C5 Ti6 (C2/m); r²SCAN; volume: 11.1 Å³ per atom
fcc metallic lead; PBEsol with spin–orbit coupling; plasma energy: 8.8 eV; root mean square Fermi speed: 1.30 ×10⁶ m/s; states of both spins at Fermi level: 0.53 per eV per atom; electron phonon coupling lambda: 1.57; transport electron phonon coupling: 1.44; phonon energy below which half of the transport coupling lies: 4.6 meV [measured: plasma energy 7.36 eV (Drude fit by eye to infrared optical constants), electron–phonon coupling constant 1.55 (inversion of superconducting tunnelling spectra)]
ordered Ta₀.₁Nb₀.₉ (P4/mmm), -1% (001) biaxial strain; MACE-MPA-0 (machine-learned potential); volume: 18.1 Å³ per atom
Au1 Ni5 Se8 (F4̄3m); r²SCAN; log moment slope with log volume: 4.86; hydrostatic bulk modulus: 85.7 GPa
B1 Cu2 Ga1 S4 (I4̄); r²SCAN; volume: 16.2 Å³ per atom
K2SrRu2O7 (I4/mmm); r²SCAN; density: 4.95 g/cm³; energy above competing phases: -11 meV/atom; cohesive energy: 4.74 eV/atom
Ga1 La6 Zn1 (I4/mmm); r²SCAN; electrons per atom (filled shells, Ga 4s): 1.2; band centre from the Fermi level (filled shells, Ga 4s): -5.97 eV; electrons per atom (filled shells, Ga 4p): 2.1; band centre from the Fermi level (filled shells, Ga 4p): -1.45 eV
SiO₂ (silicon dioxide) (P1); mTASK; calculated smallest direct gap: 9.228 eV [measured: SiO2 (P42/mnm): optical gap 8.75 eV (single crystal, 290 K, optical absorption threshold)]
Al1 C2 Ga1 Y6 (Fm3̄m); HSE; Poisson's ratio (Hill average): 0.164; longitudinal speed of sound in a polycrystal: 6.222 km/s; transverse speed of sound in a polycrystal: 3.943 km/s; elastic Debye temperature: 453.6 K
Cl6 Ge1 Rb1 Sc1 (P312), under biaxial strain of -2.25% in the (101̄0) plane, other dimensions fixed; r²SCAN; calculated smallest direct gap: 3.411 eV
Be1 Cd3 Se3 Te1 (R3m); GLLB-SC; calculated band gap: 1.95 eV
CaCoN3 (C2/m); r²SCAN; mean electron mass: 8.50 electron masses
Al1 Cu1 Se1 Te1 (Cc); r2SCAN+rVV10, Reuss's bound at 300 K; Reuss bulk modulus at 300 K by r2SCAN: 63.5 GPa
In0.25Al0.375Ga0.375As/AlAs0.8125P0.0625Sb0.125 on InP(001); HSE06 with spin–orbit coupling; electron barrier from the first layer into the second: 0.191 eV; hole barrier from the first layer into the second: 0.131 eV; calculated first layer's gap: 1.185 eV; calculated second layer's gap: 1.507 eV
Mg2B2O5 (P-1), (10-1) surface, ending in O over Mg, from the bulk band edges; r²SCAN; surface ionization energy: 6.60 eV
O6 Ti2 V1 (Pnnm); r2SCAN+U; electron density of states mass: 4.3 m_e; effective density of conduction states at 300 K: 2.2e+20 per cm³; distance to the next conduction band of its spin: 0.01 eV; hole mass: 8.2 m_e; hole density of states mass: 8.0 m_e; effective density of valence states at 300 K: 5.7e+20 per cm³